Computed values

When B2 RuAl is calculated with WC, the cell volume per atom is 13.4 A^3/atom. In experiments on RuAl (Pm-3m), the volume is 13.39 Å³/atom (diffraction).